Formula; Space group; Case; Method; Remark; Result; measured
Mg2Cd3Te5; Imm2; -; HSE06; -; computed energy band gap 2.1 eV; Cd0.6Mg0.4Te (alloy, F-43m): band gap = 2.35 eV (film, 5 K)
BiMgCrO5; P21/c; -; r²SCAN+U; -; "E_hull 54 meV atom⁻¹; theoretical density 5.50 g/cm^3; E_form (SOC) -1.954 eV/atom"; -
PICl6; P-421m; -; M08-SO; -; computed minimum direct band gap 6.286 eV; -
Ni4PtGa3; Pmma, No. 51; -; r2SCAN; -; "free-carrier plasma energy without interband screening 4.14 eV; lowest bare plasma energy over all polarisations 3.74 eV; energy of the lowest-lying plasmon 15.74 eV; plasmonic quality factor −ε1/ε2 at 633 nm 0.41; solar-weighted absorptance of an optically thick sample 38 %; luminous transmittance T_lum for a 10 nm thin film 29 %"; -
InVO4; Cmcm; Ni on In's site, in the growth that favours it most; r²SCAN with HSE06 band edges; -; "charge-state +1 formation energy (EF at the VB maximum) 0.16 eV; charge-state 0 formation energy (EF at the VB maximum) 1.40 eV; charge-state -1 formation energy (EF at the VB maximum) 3.21 eV"; -
Hf2Pd2In; P4/mbm, No. 127; -; r2SCAN; -; "imaginary dielectric function ε2 (interband only) at 3 eV 14; imaginary dielectric function ε2 (interband only) at 5 eV 10"; -
Tl6TeO12; R-3, No. 148; -; r2SCAN; -; mean atomic volume 14 Å³/atom; volume = 13.32 Å³/atom (diffraction)
Mg2Pd6B; Fm-3m, No. 225; -; r2SCAN; -; bulk modulus B0 152 GPa; -
Ni(N2)(NO3)2; Pc, No. 7; (110) slab; r²SCAN+U+rVV10; -; surface energy 0.3 J/m^2; -
CdGa4P4S; R3m; -; r2SCAN; -; "modulus of elasticity in shear 46 GPa; Young's modulus 117 GPa"; -
MgCrO4; Cmcm, No. 63; iron substituting for magnesium (Fe_{Mg}); r²SCAN with HSE06 band edges; further charges may be stable; PL FWHM (300 K, hole capture, initial charge 0) 0.46 eV; -
LuB2C2; P4/mbm, No. 127; hole carriers; HSE06 + spin-orbit coupling; -; "S at carrier concentration 1e+18 cm⁻³ and T = 900 K -10 uV/K; S at carrier concentration 1e+19 cm⁻³ and T = 900 K -10 uV/K; S at carrier concentration 1e+20 cm⁻³ and T = 900 K -10 uV/K; S at carrier concentration 1e+21 cm⁻³ and T = 900 K -8 uV/K"; -